First-principles data

Calculations on Th4GeAsS2 in P2/m with r2SCAN+rVV10 yield a λ_dip (reflectance) of 440 nm and a dip reflectance of 27 %. Calculations on lithium hexafluorostannate in P-31m with r2SCAN0 yield a theoretical band gap Eg of 8.97 eV. With r2SCAN, we obtain for Al6 Fe1 in Cmcm a ρph(300 K) along the best-conducting direction (r2SCAN) of 26.02 uOhm cm, a r2SCAN electrical resistivity anisotropy ratio (max/min) of 4.42, a Ziman resistivity ρe-ph at T = 77 K (r²SCAN) of 4.51 uOhm cm, a temperature coefficient of the phonon-limited resistivity at room temperature in r2SCAN of 0.397 % per K, a Drude relaxation time at room temperature (r2SCAN) of 11.3 fs and an intraband plasma energy at the r2SCAN level of 3.25 eV. Calculations on Ba3Ho2Cu2PtO10 in C2/m with r2SCAN yield an rms vibrational amplitude of barium along a single axis at T = 298 K of 0.086 Å, an rms vibrational amplitude of holmium along a single axis at T = 298 K of 0.065 Å, an rms vibrational amplitude of copper along a single axis at T = 298 K of 0.072 Å, an rms vibrational amplitude of platinum along a single axis at T = 298 K of 0.056 Å and an rms vibrational amplitude of oxygen along a single axis at T = 298 K of 0.086 Å. With r2SCAN, we obtain for Al1 Ga1 Sc1 in P-6m2 a number of electrons in occupied 3p states per Al atom of 2.2 and a centroid of the occupied Al 3p PDOS (EF = 0) of -3.57 eV. With HSE06, we obtain for Bi substituting for Mg (4-fold site) in Mg2SiO4 in Cmc21 (1 in 20) a lattice parameter along the a axis of 2.843 Å, a lattice parameter b of 9.514 Å, a unit-cell edge length c of 9.347 Å, an avg. dopant–NN distance (4 neighbors) of 2.356 Å and a relative change in volume per atom of 4.482 %. With spin-polarised G₀W₀@r2SCAN (with r2SCAN+U's spin-orbit coupling added), we obtain for CoAs2O6 in P-31m (start: r²SCAN) an Eg (r²SCAN+G₀W₀+SOC) of 3.87 eV, an energy separation between spin-up and spin-down conduction band minima from single-shot GW on r2SCAN with SOC of 0.00 eV and an energy of the lowest unoccupied d level above the conduction band minimum (G0W0 on r2SCAN, with SOC) of 0.00 eV. Calculations on Co2 Li1 O4 in P2/m with HSE06 yield a theoretical minimum direct energy gap of 2.47 eV. With HSE06 + spin-orbit coupling, we obtain for InP/MgS, pseudomorphic on In0.25Ga0.75As(110) an Ev(InP) - Ev(MgS) of 2.12 eV, a theoretical bandgap of InP of 1.43 eV and a theoretical bandgap of MgS of 4.29 eV. Calculations on face-centered cubic nickel with HSE06 yield a DOS within ~0.4 eV of EF of 0.703 states/eV per atom, a near-EF spin polarization of -70.91 % and a largest local magnetic moment (spin contribution) of 0.968 μB. As measured, it has an ordered moment of 0.62 μB (for Ni, neutron scattering). Calculations on Ag1 Ir1 Y2 in P4/mmm with r2SCAN yield a density of states at the Fermi energy of 0.59 per eV per atom. With r2SCAN, we obtain for S1 Se3 Si2 Y6 in C2/m an Y 4d projected DOS at the Fermi level (states/eV per Y atom) of 0.47, a Si 3p projected DOS at the Fermi level (states/eV per Si atom) of 0.11, a Se 4p projected DOS at the Fermi level (states/eV per Se atom) of 0.064 and a S 3p projected DOS at the Fermi level (states/eV per S atom) of 0.049. Calculations on Co1 Pt6 Ti1 in P4/mmm with r2SCAN yield an enthalpy of formation of -0.55 eV/atom. Calculations on HfTiVTe6 in P3m1 (-0.8% biaxial strain in the (0001) plane) with HSE06+D3(BJ) yield a magnetic moment of 0.14 μB/atom. With r2SCAN, we obtain for NaLiNb2O4 in P-3m1 a minimum lithium–oxygen bond distance d_min of 2.12 Å, a minimum niobium–oxygen bond distance d_min of 2.14 Å and a minimum sodium–oxygen bond distance d_min of 2.31 Å. Calculations on F on O's site next to N on O's site in rutile GeO2 in P42/mnm with PBE0 (remark: F_O–N_O(+6) may not be converged; the host may rearrange around F_O–N_O(+6); N_O(+5) can rearrange into a lower defect; N_O(+5) may not be converged; the host may rearrange around N_O(+5)) yield a binding energy of the complex (isolated defects minus complex) for F_O^{+} + N_O^{5+} → (F_O–N_O)^{6+} of -1.08 eV.